Simulation summary

## Cs2AgCuCl4 (Fddd)
HSE06 results
calculated minimum direct band gap: 3.70 eV
calculated SOC-corrected band gap: 3.62 eV

## Bi₂PbTe₂Se₂ (R-3m)
r2SCAN+rVV10 results
tellurium 5s occupation number per atom: 1.9
tellurium 5s band centre (filled states only, valence band top at zero): -10.73 eV
tellurium 5p occupation number per atom: 4.3
tellurium 5p band centre (filled states only, valence band top at zero): -2.26 eV
selenium 4p occupation number per atom: 4.6
selenium 4p band centre (filled states only, valence band top at zero): -2.51 eV

## PdFe₂MgO₆ (R3)
r2SCAN+U results
average Bader charge of Mg: 1.76 e
average Bader charge of Fe: 1.92 e
average Bader charge of Pd: 1.48 e
average Bader charge of O: -1.18 e

## FeAgO₃ (R-3)
r2SCAN+U results
Fermi-level density of states: 0.14 per eV per atom

## HoY3Fe4Ge8O28 (P1)
PBEsol results
remark: 4f moments left out
site magnetic moment (max.): 3.67 μ_B
spontaneous magnetization: 0.00 T
energy advantage of parallel spin alignment over the best alternative arrangement: -53 meV per magnetic atom

## GaIn₂Sc₃N₆ (Amm2)
r²SCAN results
heat of formation: -1.04 eV/atom

## Cr3Si-type RhNb₃
r2SCAN, at 300 K with vibrations results
r2SCAN volume at room temperature including vibrational effects: 17.15 Å³ per atom
measured: volume = 16.73 Å³/atom (diffraction)

## half-Heusler SnPtMn
r²SCAN results
log-log slope of magnetic moment versus volume: 0.35
bulk modulus (K): 114 GPa

## Ta₂SiH (I4/mcm)
r²SCAN results
(ρλ)_max (worst transport axis): 16.9 ×10⁻¹⁶ Ω m²

## CuC2N3 (Cmcm), interstitial Li, in equilibrium with the phases into which the crystal would decompose
r2SCAN+rVV10 with HSE06 band edges results
remark: further charges may be stable
formation energy E_f of the defect with charge +1 for a Fermi level at the top of the valence band: -1.19 eV

## (001) Ni₂CoFe surface (P4₂/mmc)
r²SCAN results
surface formation energy: 2.61 J/m²

## InPdZr (Cmcm)
MACE-MPA-0 (machine-learned potential) results
lowest optical-branch frequency at the BZ center (negative for an imaginary mode): 67.83 1/cm

## Y₂O₂BrI (P4mm), +6.75% shear strain between [110] and [001]
rVV10 results
lowest optical-branch frequency at the BZ center (negative for an imaginary mode): 59.85 1/cm

## La₄Ge₂SSe (Cmmm), at 0.5 GPa
AM05 results
D(E) averaged from about 0.2 eV below to about 0.2 eV above E_F: 0.299 states/eV per atom

## RuNd₂NaO₆ (P2₁/c)
r²SCAN results
magnitude of e²qQ/h at the Ru site: 22.6 MHz
highest nuclear quadrupole resonance frequency of ruthenium: 6.72 MHz

## a-Ga₄₀O₆₀, Sn_Ga center
HSE06 results
remark: this method missed its lab check; a learned potential made the glass
standard deviation of the vertical 0 → +1 trap level above the valence band edge, taken over sites: 0.62 eV
standard deviation of the vertical -1 → 0 trap level above the valence band edge, taken over sites: 0.35 eV

## InIr₅ (P-62m), on the lattice of Pt5In
revTPSS results
D(E) averaged from about 0.2 eV below to about 0.2 eV above E_F: 0.947 states/eV per atom

## Ho2MgSe4 (Fd-3m)
r2SCAN+rVV10 results
heat of formation: -1.98 eV/atom

## Zn₀.₈₇₅Cd₀.₁₂₅Se/Zn₀.₇₅Mg₀.₂₅Se₀.₆₈₇₅Te₀.₃₁₂₅ heterojunction (substrate: Zn₀.₈₇₅Cd₀.₁₂₅Se(001))
HSE06 with spin–orbit coupling results
conduction band offset (Zn₀.₇₅Mg₀.₂₅Se₀.₆₈₇₅Te₀.₃₁₂₅ relative to Zn₀.₈₇₅Cd₀.₁₂₅Se): 0.245 eV
valence band offset (Zn₀.₈₇₅Cd₀.₁₂₅Se relative to Zn₀.₇₅Mg₀.₂₅Se₀.₆₈₇₅Te₀.₃₁₂₅): -0.394 eV
calculated band gap E_g of Zn₀.₈₇₅Cd₀.₁₂₅Se: 2.14 eV
calculated band gap E_g of Zn₀.₇₅Mg₀.₂₅Se₀.₆₈₇₅Te₀.₃₁₂₅: 1.99 eV

## Ti3Ni2Pd2P4 (Pm)
r²SCAN results
titanium 3d occupation number per atom: 2.9
occupied Ti 3d band center relative to the Fermi level: -2.55 eV
nickel 3d occupation number per atom: 8.8
occupied Ni 3d band center relative to the Fermi level: -2.79 eV
palladium 4d occupation number per atom: 9.1
occupied Pd 4d band center relative to the Fermi level: -4.21 eV

## Y2RhIrGa2 (Pmc21)
r²SCAN results
real part ε_1 of the complex permittivity for 633 nm light: 5.5
Im(ε) at 633 nm: 18

## Cr₂CdSe₃S (Imm2)
r2SCAN shifted to the HSE06 gap results
calculated onset–gap separation (E_onset − E_gap): 0.58 eV
threshold energy for direct absorption of 10 per micrometer: 2.29 eV
direct optical absorption coefficient α at λ = 589 nm: 3.3 per μm
ideal PCE at 0.5 μm absorber thickness (direct transitions only): 16.7 %

## ordered PdAl₀.₅Ga₀.₅ (P4/mmm), 2 + 2 superlattice
HSE06 results
calculated E_gap: 0.00 eV

## InTi₂HfN (P4/mmm)
r²SCAN results
electric field gradient V_zz at N: 1.10 ×10²¹ V/m²
electric field gradient asymmetry η at the nitrogen nucleus: 0.06
magnitude of e²qQ/h at the N site: 0.543 MHz
highest nuclear quadrupole resonance frequency of nitrogen: 0.415 MHz

## MgSb₂SiTe₆ (P-3)
r2SCAN+rVV10 results
heat of formation: -0.25 eV/atom

## La₄GePSe₂ (P2/m)
r2SCAN+rVV10 results
Im ε_inter at ħω = 0.5 eV: 1.7
Im ε_inter at ħω = 0.75 eV: 1.1
Im ε_inter at ħω = 1 eV: 2.4
Im ε_inter at ħω = 1.25 eV: 6.2
Im ε_inter at ħω = 1.5 eV: 6.9
Im ε_inter at ħω = 2 eV: 5.4

## Ga₂IrCo (Fm-3m)
r²SCAN results
net magnetization: 0.00 Bohr magnetons per atom

## Ga₁₂NiEr₄ (Im-3m)
r²SCAN results
gallium 4p occupation number per atom: 2.0
occupied Ga 4p band center relative to the Fermi level: -3.62 eV

## rock-salt PbSe (Fm-3m), -3.6% uniaxial strain along [111], other dimensions held
N12 results
lowest optical-branch frequency at the BZ center (negative for an imaginary mode): 35.86 1/cm

## GaIn₈ (I4/mmm)
r²SCAN results
electric field gradient V_zz at Ga: 0.91 ×10²¹ V/m²
electric field gradient asymmetry η at the gallium nucleus: 0.00
magnitude of e²qQ/h at the Ga site: 3.76 MHz
highest nuclear quadrupole resonance frequency of gallium: 1.88 MHz

## HfHg₃Se₂Br₆ (P2₁/c)
r²SCAN results
heat of formation: -1.03 eV/atom

## BaMg2(PO4)2 (P-3)
HSE06 results
calculated E_gap: 6.63 eV